Simulation summary

Y₂PdGe₃ (space group P6/mmm, no. 191) | DFT (r2SCAN) | density: 6.74 g/cm³ | energy above competing phases: 6 meV/atom | cohesive energy: 4.88 eV/atom | states at Fermi level: 0.33 per eV per atom
orthorhombic MgGeN₂, biaxial ε∥ = -1.5%, (001) plane | HSE06@PBE | calculated smallest direct gap: 4.058 eV [experiment: MgGeN2 (Pna21): band gap 4.28 eV (film, optical transmittance)]
wurtzite MgO, (11-20) facet, 8.3 Å slab | DFT (LDA) | surface electron affinity: 2.96 eV [experiment: MgO (Fm-3m): surface electron affinity 0.85 eV]
ScNbO₂F₄ (space group Amm2, no. 38) | r2SCAN+rVV10 | volume: 15.8 Å³/atom